Simulation summary

Mg2SnS4 (space group Cmc21) was studied in evGW0@PBEsol, where its calculated band gap equals 1.77 eV. When Mg2SnS4 (orthorhombic, Pnma) is measured, the band gap is 2.05 eV (approximate).

FeNi2Pt3 (space group Cmmm) was studied in r2SCAN, where its calculated band gap equals 0.00 eV.

Within HSEsol, Pd2NiIn3 (space group P4/mmm) is found to have a calculated band gap of 0.00 eV.

Mg2Al4ZrTiN8 (space group P1) was studied in HSE06, where its calculated band gap equals 4.46 eV.

ScZr3Pt2 (space group Pmc21) was studied in r2SCAN, where its calculated band gap equals 0.00 eV.

Within LAK, TaW3 (space group Immm) is found to have a calculated band gap of 0.00 eV.

NbVAu2 (space group P4/mmm) (+1.5% biaxial strain in the (110) plane) was studied in LDA, where its calculated band gap equals 0.00 eV.

Cs4Ge(P2Se6)2 (space group Pca21) (on the r2SCAN+rVV10 structure) was studied in HISS, where its calculated band gap equals 2.44 eV. Experimentally, Cs4Ge(P2Se6)2 (orthorhombic) has a band gap of 2.0 eV.

Within PBEsol, the (100) surface of Ca2CdAs2 (space group Cmc21) (8.6 Å film) is found to have a calculated band gap of 0.61 eV. When bulk Ca2CdAs2 (Cmc21) is measured, the band gap is 1.0 eV (UV/vis absorption).

Within HSE06, NpAs2 (space group Cmce) is found to have a calculated band gap of 0.00 eV.

Within HSE06, CuZr7O16 (space group P1) is found to have a calculated band gap of 2.09 eV.

Ba4MgGe2N6 (space group Fddd) was studied in HSE06, where its calculated band gap equals 2.82 eV.

Within HSE06, a randomly mixed alloy of MgGe0.75Si0.25As2 (space group I-42d) is found to have a calculated band gap of 1.70 eV.

LiNbO3-type PbZnO3 was studied in HSE06, where its calculated band gap equals 1.17 eV.

ZrSiSb2 (space group Pm) was studied in HSE06, where its calculated band gap equals 0.00 eV.

Pd(BF4)F (space group C2/c) was studied in r²SCAN+rVV10, where its calculated band gap equals 1.19 eV.

Co3N (space group P6322) was studied in HSE06, where its calculated band gap equals 0.00 eV.

C11H19ClN2Pd (space group P-1) was studied in HSE06, where its calculated band gap equals 3.78 eV.

CdBe3Te4 (space group Pmn21) was studied in HSE06, where its calculated band gap equals 2.57 eV.

Within HSE06, KNaCa2Cl6 (space group R3) is found to have a calculated band gap of 6.88 eV.

stannite Cu2HgGeS4 was studied in PBEsol, where its calculated band gap equals 0.00 eV. Measurements on Cu2HgGeS4 (high-temperature orthorhombic, Pmn21) find a band gap of 1.6 eV.

GdCrVO6 (space group Cc) was studied in HSE06, where its calculated band gap equals 2.45 eV.

TlCaNdCl6 (space group P-31c) was studied in r²SCAN+rVV10 (remark: 4f levels left out), where its calculated band gap equals 4.49 eV.

La2Sb2Te3 (space group R-3m) was studied in r²SCAN+rVV10, where its calculated band gap equals 0.00 eV.

KCdAsBr6 (space group P312) was studied in r²SCAN+rVV10, where its calculated band gap equals 3.23 eV.

Within evGW@r²SCAN, BaAg2SnS4 (space group I222) (-2.4% uniaxial strain along [010]) is found to have a calculated band gap of 1.74 eV. Experimentally, unstrained BaAg2SnS4 (orthorhombic, I222) has a band gap of 1.77 eV (single crystal).

BaPt3B (space group P4mm) was studied in r2SCAN, where its calculated band gap equals 0.00 eV.

Within HSE12, LaYCo (space group Immm) is found to have a calculated band gap of 0.00 eV.

Within PBEsol, TaNi12Ge3 (space group P4/mmm) is found to have a calculated band gap of 0.00 eV.

VMo2Si3C6 (space group P3m1) was studied in SCAN, where its calculated band gap equals 0.00 eV.

Ni2Si (space group Pmmn) was studied in HSE06, where its calculated band gap equals 0.00 eV. As measured, Ni2Si (Pnma) has a band gap of 0 eV (metallic, no gap).

AlAs was studied in HSEsol, where its calculated band gap equals 1.99 eV. Experimentally, it has a band gap of 2.16 eV.